Computed values

formula  case  method  result  experiment
O3-LiCoO2  15 GPa  PBEsol  elastic constant C44 103.7 GPa; polycrystalline Poisson's ratio ν (Hill average) 0.275; isotropic aggregate VP 8.298 km/s; transverse acoustic velocity vT in polycrystalline form 4.621 km/s; elastic Debye temperature θD 790.5 K  LiCoO2 (R-3m): longitudinal speed of sound 6.96 km/s (roughly, at 95% of full density, by pulse-echo ultrasound, on a textured polycrystal); LiCoO2 (R-3m) at ambient pressure: Poisson's ratio 0.24 (pulse-echo ultrasound), transverse speed of sound 4.088 km/s (polycrystal, 95% dense, ultrasonic pulse-echo)
Nowotny–Juza LiCdP  -  rSCAN  mean atomic volume 19 Å^3/atom  -